DFT results

Calculations on SrRhAs (No. 194) with r2SCAN meta-GGA yield a volume per atom of 23 Å^3/atom.
Calculations on Mg on the Nb site (MgNb) in Mg2NbN3 (No. 15) with r²SCAN with HSE06 band edges yield a zero-phonon transition energy for electron capture by the q = -2 defect of 1.31 eV, a Franck–Condon shift for electron capture at charge -2 of 0.52 eV, an average phonon energy for electron capture in charge state -2 of 63 meV, a lower-bound Huang-Rhys factor for capture of an electron by the defect with charge -2 of 8.3 and a luminescence band maximum for radiative capture of an electron by the defect with charge -2 of 0.79 eV.
Calculations on As on the Ga site (AsGa) in chalcopyrite InGaAs2 with r²SCAN+rVV10 with HSE06 band edges (remark: further charges may be stable) yield a zero-phonon transition energy for electron capture by the q = +2 defect of 0.51 eV, a Franck–Condon shift for electron capture at charge +2 of 0.17 eV, an average phonon energy for electron capture in charge state +2 of 22 meV, a lower-bound Huang-Rhys factor for capture of an electron by the defect with charge +2 of 7.8, a classical nonradiative multiphonon (NMP) barrier for electron capture in charge state +2 of 0.17 eV and a luminescence band maximum for radiative capture of an electron by the defect with charge +2 of 0.34 eV.
With r2SCAN meta-GGA, we obtain for YAgS2 (No. 113) a G-modulus of 32.6 GPa, an elastic modulus (E) of 84.8 GPa, a Poisson's ratio of 0.30, a density of 4.94 g/cc, a bulk modulus −V(∂P/∂V) of 70.6 GPa and a universal anisotropy factor A_U of 0.22.
Calculations on a (100) slab of filled skutterudite YFe4P12 (top layer 4 P, then 4 Fe) with r2SCAN meta-GGA yield a work function φ of 4.9 eV.
With r2SCAN meta-GGA, we obtain for MgRuSn4 (No. 140) a maximum phonon wavenumber of 281 1/cm, a DOS-weighted average phonon frequency ω_av of 140 1/cm, a Debye temperature from the mean lattice vibrational frequency of 268 K, a widest gap in the phonon density of states of 38 1/cm, an E_ZPE of 26.0 meV atom⁻¹ and a c_v at 298 K of 0.239 J/g·K.
Calculations on Na2CrO4 (No. 63) with GW (G0W0@r²SCAN) yield a theoretical VBM–CBM gap of 5.7 eV.
With r2SCAN meta-GGA, we obtain for Na5Os3O12 (P31m) an Os atomic magnetic moment μ(Os) of 0.11 μ_B.
With GFN1-xTB (tight binding), we obtain for Ti2V2CN3 (No. 65) (+2.4% uniaxial strain along [001]) an E(ε) − E(0) of 3.690 meV atom⁻¹ and a uniaxial stress σ (positive in tension) of 6.072 GPa.
Calculations on SrCu6As2 (No. 123) with PET-OMAD-S (machine-learned potential) yield a volume per atom of 16 Å^3/atom.
Measurements on unstrained CuInS2 (I-42d) find a volume of 21.20 Å³/atom (diffraction). Calculations on chalcopyrite CuInS2 (+3% biaxial strain in the (001) plane) with DFT (PBEsol) yield a volume per atom of 21 Å^3/atom.
With r²SCAN with HSE06 band edges, we obtain for S substituting for P (SP) in CaIn2P2 (No. 194) (in the growth that favours it most) a defect formation energy ΔH_D,q (q = +1, E_F = E_V) of 0.89 eV and a defect formation energy ΔH_D,q (q = -1, E_F = E_V) of 2.87 eV.
With vdW-DF-C09, we obtain for Ti3Ge (No. 221) (remark: doubtful: it includes the strain energy of another functional's geometry) a ΔE_f of -0.4 eV per atom.
With r²SCAN+U, we obtain for SrCo6O11 (No. 194) (at 600 K) a cubic-to-harmonic force ratio in percent at classical thermal displacements of 17, a 100 × τ_4ph⁻¹/τ_total⁻¹ for heat-carrying modes of 10 and a coherences' conductivity κ_C as a percentage of total lattice thermal conductivity of 12.
Calculations on a (012) slab of monoclinic FePO4 with r²SCAN+U yield a surface energy γ of 0.8 J m-2.
Calculations on LaZr5N8 (No. 11) with r2SCAN meta-GGA yield a theoretical VBM–CBM gap of 0.0 eV.
With r2SCAN meta-GGA, we obtain for LiNbO3 (No. 57) a Nb 4d orbital occupancy per atom of 2.5, an occupied Nb 4d band center relative to the valence band maximum of -3.37 eV, an O 2p orbital occupancy per atom of 4.9 and an occupied O 2p band center relative to the valence band maximum of -1.91 eV.
Calculations on Ni5Al7 (No. 38) with PBEsol+DMFT yield a largest persistent d-electron local moment in the paramagnet of 0.056 μ_B, a max. d-shell μ_inst of 0.978 μ_B and a quasiparticle mass renormalization of 1.169.
With r²SCAN and HSE06, we obtain for CaTcO3 (No. 62) a wavenumber ν̃ of the most intense IR line of 542 1/cm, an integrated molar absorption coefficient of the strongest IR band of 1356 km/mol, a sum of IR intensities of 7459 km/mol and an ω_LO,max of 771 1/cm.
Calculations on In3Ga2P2Sb3 (No. 5) (+1.6% biaxial strain in the (010) plane, other dimensions held) with MACE-MPA-0 (machine-learned potential) yield an E(ε) − E(0) of 4.972 meV atom⁻¹ and an average in-plane stress (tensile positive) of 1.641 GPa.
With r2SCAN meta-GGA, we obtain for LaScIr (No. 62) a DOS(E_F) of 0.94 per eV per atom.
Calculations on Sn on Bi's site in Bi2O3 (P21/c) (site 4e at 0.21 0.59 0.07) with r²SCAN with HSE06 band edges yield a PL band width W(300 K) for electron capture by the 0 state of 0.59 eV.
With r2SCAN meta-GGA, we obtain for V3Cr2Fe (No. 123) a DOS(E_F) of 0.45 per eV per atom.
With r2SCAN meta-GGA, we obtain for Ag2CdSiTeS3 (No. 8) a refractive index n_b (E ∥ b) of 2.531, a RI for light linearly polarised in the direction θ = 42° (from z), φ = 180° (from x) of 2.575 and a RI for light linearly polarised in the direction θ = 48° (from z), φ = 0° (from x) of 2.646.
Calculations on Pr3Pt3Sb4 (No. 220) with r2SCAN meta-GGA yield a DOS(E_F) of 0.70 per eV per atom.
Calculations on K3FeO4 (No. 62) with r²SCAN+U (remark: the magnetic order is undecided) yield a site magnetic moment (max.) of 2.29 μ_B, a spontaneous magnetization of 0.26 T and an energy of the lowest non-ferromagnetic order relative to the ferromagnetic state of 1 meV per magnetic atom.
With r2SCAN meta-GGA, we obtain for Y4ScAg (No. 123) an imaginary part of the interband dielectric function at 3 eV of 9.4 and an imaginary part of the interband dielectric function at 5 eV of 5.0.
Calculations on K4Ba2SnP4 (No. 9) with r²SCAN with spin–orbit coupling yield a VB spin splitting of 13 meV, a valence-band spin-splitting strength α_v of 0.14 eV Å and a spin splitting Δ_CB of 0.00 meV.
Calculations on vanadium substituting for Sn in a sheet of HfSnPtSe6 (1 in 4) with r2SCAN meta-GGA yield an ionization potential of 6.0 eV.
Calculations on Sc4Co2Au (R-3m) with r2SCAN meta-GGA yield a Sc 3d orbital occupancy per atom of 1.9, a normalized first moment of the occupied Sc 3d projected density of states about E_F of -1.56 eV, a Co 3d orbital occupancy per atom of 7.9, a normalized first moment of the occupied Co 3d projected density of states about E_F of -1.72 eV, an Au 5d orbital occupancy per atom of 9.5 and a normalized first moment of the occupied Au 5d projected density of states about E_F of -5.58 eV.
With r²SCAN with spin–orbit coupling, we obtain for TeS (No. 1) (remark: The undoped crystal's own electrons and holes change the coefficient by 10 μV/K or more up to 10¹⁸ per cm³ at 900 K, and the second set's often at heavier doping and lower temperature too. Those values hang on the gap, and on giving electrons and holes the same relaxation time. r2SCAN usually makes a gap too narrow. HSE06 gives these bands a gap of 1.33 eV) a S_undoped(600 K) of 303 uV/K and a S_undoped(900 K) of 232 uV/K.
With r²SCAN+rVV10, we obtain for a-TaNbZrLaOx (Ta:Nb:Zr:La = 66:18:11:5) (remark: a learned potential made the glass) a high-frequency dielectric constant ε_∞ of 4.36 and a static permittivity ε_s of 20.3.